When the TiSe2 (0001) [P-3m1]/ZrO2 (101) [P42/nmc] interface is calculated with r²SCAN+rVV10, the shortest distance across the interface is 3.13 Å and the interfacial dipole shift is -0.500 eV.

We ran SevenNet-0 (machine-learned potential) on Sn3AsO4F3 in R3 (remark: without LO-TO splitting) and found that its top zone-centre optical mode is 764 cm^-1.

When the Cu7Ge (10-10) surface in #187 is calculated with r²SCAN (remark: on the Cu side of (10−10), next to Cu), the ΔE‡_diss from H2(g) (r²SCAN) is 0.4 eV, the E_a(H2* dissociation, r2SCAN) is 0.47 eV, the H2 dissociation TS energy (r2SCAN) is 0.40 eV and the adsorption energy ΔE_ads of H2 dissociated into neighboring fragments, calculated with r2SCAN is -0.54 eV.

When Y2TiNbGe2 in #115 is calculated with r²SCAN, the largest magnetic moment from the spin density integrated over an atomic sphere is 0.16 μ_B.

When K3ZnB5O10 in #14 is calculated with r²SCAN, the energy above hull (E_hull) is 3 meV atom⁻¹, the cohesive energy E_c is 5.78 eV atom⁻¹ and the density is 2.61 g cm⁻³.

When Gd2W2O7 in #88 is calculated with HSE, the maximum absolute local magnetic moment on Gd (atomic-sphere integration) is 6.87 μ_B and the maximum absolute local magnetic moment on W (atomic-sphere integration) is 0.95 μ_B.

When N-Nb2O5 in C2/m is calculated with r²SCAN, the density is 4.46 g cm⁻³, the energy above the convex hull of competing phases is -71 meV atom⁻¹ and the cohesive energy E_c is 6.75 eV atom⁻¹. In experiments on Nb2O5 (phase not stated), the density is 4.47 g/cm³ (theoretical (fully dense)) and the cohesive energy is 6.79 eV per atom.

We ran r²SCAN on MgZr(BO3)2 in #148 (at 300 K) and found that its frequency at 50% cumulative lattice thermal conductivity for 100 nm grains is 118 cm^-1 and its frequency at 90% cumulative lattice thermal conductivity for 100 nm grains is 285 cm^-1.

We ran HSE on the Mg2Zn3SeS4 (100) surface in #119 (terminated by Mg2Zn3SeS4 over Mg2Zn3SeS4, from the bulk band edges) and found that its surface ionization energy is 6.88 eV.

When Ag2HgGeTe3S in #8 is calculated with HSE, the N_v*K* (electrons, HSE06) is 0.9, the m_e* (HSE06, lightest direction) is 0.12 m₀, the HSE06 conduction-band effective mass in the heavy-mass direction is 0.26 m₀, the HSE06 minimum direct CB1–CB2 splitting near the CBM is 1.22 eV, the assured electron Fermi-surface complexity factor N_v*K* at the HSE06 level is 0.9 and the assured conduction-band density of states effective mass at the HSE06 level is 0.15 m₀.

When BaGa2Si2O8 in #14 is calculated with r²SCAN, the number of electrons in occupied 3p states per Si atom is 0.9, the DOS-weighted average of E − E_VBM over occupied Si 3p states is -3.52 eV, the number of electrons in occupied 2p states per O atom is 5.1 and the DOS-weighted average of E − E_VBM over occupied O 2p states is -2.07 eV.

We ran r²SCAN+rVV10 on melt-quenched amorphous LaTiZrScOx (La:Ti:Zr:Sc = 49:23:16:12) (remark: a learned potential made the glass; this method failed its lab check; its conductivities tend to be low) and found that its thermal conductivity (Allen-Feldman, 600 K) is 0.948 W/mK.

We ran r²SCAN+rVV10 on the PtSi (101) [Pnma]/TaP (103) [I41md] interface and found that its work of separation (WoS) is 2.16 J/m², its shortest distance across the interface is 2.29 Å and its contact potential difference is 0.132 eV.

When Tm3FeSi3 in #12 is calculated with r²SCAN (remark: 4f moments left out), the logarithmic volume derivative of the magnetic moment is 1.25 and the inverse volume compressibility is 100 GPa.

We ran r²SCAN on α-NaFeO2-type SrHfN2 in R-3m and found that its avg. Bader vol. (Sr) is 15.9 Å3, its avg. Bader vol. (Hf) is 11.0 Å3 and its avg. Bader vol. (N) is 15.1 Å3.

When CaLu2O4 in #63 is calculated with a hybrid's calculation of manganese's light (HSE06 ΔSCF on r²SCAN+U's structure, scaled to measurement), the emission energy E_em of Mn²⁺ is 1.68 eV.

We ran r²SCAN on the Ba2Gd(BO3)2Cl (101) surface in #11 (terminated by Cl over 2 O) and found that its E_surf is 0.54 J/m².

We ran r²SCAN+rVV10 on FeNbS5 in #11 and found that its nearest-neighbour spacing d(S–S) is 2.06 Å, its Fe–S nearest-neighbor distance is 2.26 Å and its Nb–S nearest-neighbor distance is 2.49 Å.

We ran r²SCAN+U on PbInCrF6 in #163 and found that its electric field gradient (EFG) V_zz at chromium nuclei is 0.35 ×10²¹ V/m², its asymmetry parameter of the electric field gradient at Cr is 0.00, its absolute value of eQV_zz/h at the chromium nucleus is 1.29 MHz, its highest Cr NQR frequency is 0.643 MHz, its electric field gradient (EFG) V_zz at fluorine nuclei is 8.78 ×10²¹ V/m² and its asymmetry parameter of the electric field gradient at F is 0.34.

We ran r²SCAN+rVV10 on NdHoH2Cl4 in #187 and found that its average electron effective mass is 3.60 m₀.

When MgPd12In3 in P4/mmm is calculated with r²SCAN, the Pd 4d PDOS at E_F (states/eV/Pd atom) is 0.81, the In 5s PDOS at E_F (states/eV/In atom) is 0.20 and the In 5p PDOS at E_F (states/eV/In atom) is 0.16.

We ran r²SCAN+rVV10 on LaSn2Te4 in #63 and found that its number of electrons in occupied 5d states per La atom is 1.9, its number of electrons in occupied 4f states per La atom is 0.2, its La 4f-band center vs. E_F (occupied states) is -1.50 eV, its number of electrons in occupied 5s states per Sn atom is 1.8, its Sn 5s-band center vs. E_F (occupied states) is -6.29 eV and its number of electrons in occupied 5p states per Sn atom is 2.0.

We ran r²SCANh on α-AgGaO2 in R-3m and found that its stiffness matrix element C33 is 465 GPa, its stiffness matrix element C44 is 12.3 GPa and its stiffness matrix element C66 is 85.1 GPa.

When CaLa4Zn5 in #123 is calculated with r²SCAN, the 11 component of the elastic stiffness tensor in Voigt notation is 68.4 GPa, the 12 component of the elastic stiffness tensor in Voigt notation is 36.2 GPa, the 13 component of the elastic stiffness tensor in Voigt notation is 32.8 GPa, the 33 component of the elastic stiffness tensor in Voigt notation is 70.7 GPa, the 44 component of the elastic stiffness tensor in Voigt notation is 32.7 GPa and the 66 component of the elastic stiffness tensor in Voigt notation is 37.7 GPa.

We ran r²SCAN on chalcopyrite-type BeSiP2 (remark: without LO-TO splitting) and found that its top zone-centre optical mode is 595 cm^-1.

We ran r²SCAN+U on Ca2CrF6 in P42/mnm and found that its energy above hull (E_hull) is 98 meV atom⁻¹ and its density is 3.10 g cm⁻³.

When NiSi64 in #215 is calculated with HSE, the calculated bandgap is 0.99 eV.

When the Mg_Ge defect in MgGeTeO6 in #163 is calculated with r²SCAN with HSE06 band edges, the ZPL (e⁻ capture at q = -1) is 2.28 eV, the Franck-Condon shift d_FC for capture of an electron by a center of charge -1 is 1.29 eV, the average phonon energy for electron capture in charge state -1 is 61 meV, the lower-bound Huang-Rhys factor for capture of an electron by the defect with charge -1 is 21.1, the classical CC-diagram barrier to nonradiative electron trapping by a defect of charge -1 is 0.19 eV and the photoluminescence peak energy for radiative recombination of a conduction-band electron with the defect in charge state -1 is 1.00 eV.

We ran HSE on Fr3MnO4 in #44 and found that its maximum absolute local magnetic moment on Mn (atomic-sphere integration) is 1.58 μ_B.

We ran r²SCAN + SOC on La2BiInO7 in Imma and found that its Seebeck coefficient S (undoped, DOS scattering, 900 K) is -769 μV K⁻¹.

When KHfCl14 in #1 is calculated with HSE, the calculated smallest valence-to-conduction band separation at the same k-point is 1.20 eV and the bandgap calculated with spin–orbit coupling (SOC) is 1.19 eV.

We ran r²SCAN on Y3Fe2Si3 in #63 and found that its electronic DOS at the Fermi energy is 0.38 per eV per atom.